DFT results

formula	symmetry	case	method	remark	result	observed
strontium manganese chloride (SrMnCl6)	C2/c	-	r2SCAN+U+rVV10	-	net magnetic moment μ 0.4 μB/atom	-
calcium mercury germanide (CaHgGe)	Pnma	(100) surface	r2SCAN+rVV10	-	surface energy per unit area 0.9 J/m^2	-
intermetallic VFeZn	P3m1	-	DFT-r2SCAN	-	imaginary part of the interband dielectric function at 0.5 eV 46; imaginary part of the interband dielectric function at 0.75 eV 35; imaginary part of the interband dielectric function at 1 eV 40; imaginary part of the interband dielectric function at 1.25 eV 34; imaginary part of the interband dielectric function at 1.5 eV 26; imaginary part of the interband dielectric function at 2 eV 28	-
Ti5MoSn2	I4/mmm	-	DFT-r2SCAN	-	EFG Vzz (Mo) 8.45 ×10²¹ V/m²; (Vxx − Vyy)/Vzz at the Mo site 0.04; Mo quadrupolar coupling magnitude 4.49 MHz; Mo NQR frequency ν_NQR (highest line) 1.35 MHz; EFG Vzz (Sn) -9.27 ×10²¹ V/m²; (Vxx − Vyy)/Vzz at the Sn site 0.05	-
intermetallic Ag2HfSn	P4/mmm	-	DFT-r2SCAN	-	modulus of rigidity 38.0 GPa; tensile modulus 102 GPa; Poisson's ratio 0.34; D_calc 10.8 g/cm^3; bulk modulus B 104 GPa; universal anisotropy factor AU 2.2	-
gahnite (ZnAl2O4)	-	Zn self-interstitial (Zn_i)	DFT-HSE06	further charges may be stable	zero-phonon energy for hole capture at a centre of charge +1 5.34 eV; Franck–Condon relaxation energy on hole trapping by the +1 charge state 1.28 eV; avg. phonon energy (h⁺ capture at q = +1) 77 meV; lower bound on the electron–phonon coupling strength (Huang–Rhys S) for hole capture at defect charge +1 16.6; classical hole capture barrier (q = +1) 3.23 eV; emission peak energy for radiative hole capture in charge state +1 4.07 eV	-
intermetallic Sc5In3	P6_3/mcm	-	DFT-r2SCAN	-	CIELAB lightness L* 74; CIELAB a* (+ red, − green) 7; CIELAB yellow-blue coordinate b* 7; C*ab 10	-
intermetallic LaPd2Ag3	P6/mmm	-	DFT-HSE06	-	lowest zone-center optical phonon frequency (negative if imaginary) 39.84 1/cm	-
Bi2TeS2	R3m	-	r2SCAN+rVV10	-	bulk modulus K 34 GPa	-
lithium indium sulfide (LiInS2)	P-3m1	-	WC	-	volume 19 Å^3/atom	LiInS2 (Pna21): volume 22.43 Å³/atom (diffraction)
SrCuSb	I41md	-	r2SCAN+rVV10	-	interband absorption onset energy 1.04 eV; opaque-surface solar absorptance α_sol 59 %; VLT (10 nm film) 29 %; bandwidth of hyperbolic dispersion 0.00 eV; mean imaginary part of the interband dielectric function from 800 to 2500 nm 2.2	-
Sn incorporated on Al or In sites at the In0.5Al0.5As/InP(001) heterojunction interface	-	incorporated dose: 0.72x10^14 at/cm2	DFT-r2SCAN	-	segregation energy E_seg from the InP interior -0.07 eV; segregation energy E_seg from the In0.5Al0.5As interior -0.02 eV	-
Ag3AsS3	R3c	-	r2SCAN with spin–orbit coupling	-	S_undoped(900 K) 7 μV K⁻¹	-
GeV4Se8	Imm2	-	DFT-r2SCAN	-	mean net atomic charge of Ge from Bader analysis 0.91 e; mean net atomic charge of V from Bader analysis 1.36 e; mean net atomic charge of Se from Bader analysis -0.79 e	-
lutetium zinc hafnium nitride (LuZnHfN3)	R3m	temperature: 300	Boltzmann equation in PET-MAD, on a structure that the potential relaxed and DFT didn't	-	mean LTC at 300 K (phonon Boltzmann equation, machine-learned force field) 11.28 W m⁻¹ K⁻¹; κL along the highest-κL direction (BTE, MLIP, 300 K) 11.99 W m⁻¹ K⁻¹; LTC in the most thermally resistive direction at 300 K from the phonon Boltzmann equation with MLIP force constants 9.87 W m⁻¹ K⁻¹; max-to-min anisotropy ratio of the phonon thermal conductivity at 300 K from BTE calculations with a machine-learned force field 1.22; average lattice thermal conductivity without isotope scattering at 300 K from the Boltzmann transport equation with a machine-learned interatomic potential 11.45 W m⁻¹ K⁻¹; average phonon broadening relative to mode frequency at 300 K from the BTE with a machine-learning force field 1.80 %	-
intermetallic Nb18VGa11	C2	-	DFT-r2SCAN	-	bulk modulus K 178 GPa	-